According to r²SCAN, Ti6SiN4 (space group Cmcm) has a volume per atom of 11.1 Å³/atom.
At the PBEsol level, orthorhombic SnAu2SrSe4 (space group I222, No. 23) (at 8 GPa) (remark: doubtful: it relaxed to a cell whose proportions differ from the given one's by over 8%) shows a volume per atom of 22.5 Å³/atom.
According to r2SCAN+rVV10, BaPdIn3 (space group I4mm) has a volume per atom of 26.7 Å³/atom.
According to PET-OMat-S (machine-learned potential), tetragonal CoCaSb2 (space group P4/nmm, No. 129) (at 6 GPa) has a volume per atom of 21.4 Å³/atom.
At the HSE06+D3 level, rock-salt EuO shows a volume per atom of 16.1 Å³/atom. When EuO (Fm-3m) is measured, the volume is 17.01 Å³/atom (diffraction).
At the r²SCAN level, RbLiMoO4 (space group I-4) shows a volume per atom of 18.5 Å³/atom.
At the SevenNet-l3i5 (machine-learned potential) level, orthorhombic CaBrCl (space group Cmmm, No. 65) (1 + 1 superlattice) shows a volume per atom of 31.9 Å³/atom.
According to r²SCAN, Sr3Al5P (space group Imm2) has a volume per atom of 25.2 Å³/atom.